{"formula": "hexagonal diamond Si", "sg": "P63/mmc", "xc": "SCC-DFTB (tight binding)", "V/N [Å^3/atom]": 20, "experimental value": "Si (Fd-3m): volume = 20.02 Å³/atom (300 K, diffraction)"}
{"formula": "zinc-blende GaAs", "sg": "F-43m", "case": "-1.2% uniaxial strain along [110]", "xc": "rSCAN", "V/N [Å^3/atom]": 23, "experimental value": "unstrained GaAs (F-43m): volume = 22.59 Å³/atom (diffraction)"}
{"formula": "tetragonal Hf2Ge", "sg": "I4/mcm", "case": "+2.4% biaxial strain in the (001) plane", "xc": "r²SCAN", "V/N [Å^3/atom]": 20}
{"formula": "monoclinic LiAs4O6Br", "sg": "C2/m", "xc": "r2SCAN+rVV10", "V/N [Å^3/atom]": 17}
{"formula": "cubic Co2Cr3AsN", "sg": "Fd-3m", "xc": "LDA", "V/N [Å^3/atom]": 10}
{"formula": "AlB2-type ScB2", "xc": "GGA-PBE", "V/N [Å^3/atom]": 10, "experimental value": "volume = 10.08 Å³/atom (diffraction)"}
{"formula": "hexagonal Pt2Th", "sg": "P6/mmm", "xc": "GGA-PBE", "V/N [Å^3/atom]": 22}
{"formula": "monoclinic Ti3O5", "sg": "C2/m", "xc": "r²SCAN", "V/N [Å^3/atom]": 11, "experimental value": "Ti3O5 (Cmcm): volume = 10.77 Å³/atom (diffraction)"}
{"formula": "orthorhombic VMgAgF6", "sg": "Imma", "xc": "r²SCAN", "V/N [Å^3/atom]": 15}
{"formula": "monoclinic LuK2RbBr6", "sg": "Pc", "xc": "r2SCAN+rVV10", "V/N [Å^3/atom]": 35}
{"formula": "MgCdZn4O6", "sg": "P3m1", "xc": "GGA-PBEsol", "V/N [Å^3/atom]": 13}
{"formula": "rhombohedral V3Mg2O5", "sg": "R3m", "xc": "r2SCAN+U", "V/N [Å^3/atom]": 10}
{"formula": "Ra2BaMoO6", "sg": "C2/m", "xc": "r²SCAN", "V/N [Å^3/atom]": 17}
{"formula": "tetragonal YOBr", "sg": "P4/nmm", "xc": "rev-vdW-DF2", "V/N [Å^3/atom]": 20}
{"formula": "monoclinic Fe2CuLi3O6", "sg": "C2/m", "xc": "r2SCAN+U", "V/N [Å^3/atom]": 9}
{"formula": "NbRuPtIr", "sg": "P4mm", "xc": "GGA-PBEsol", "V/N [Å^3/atom]": 15}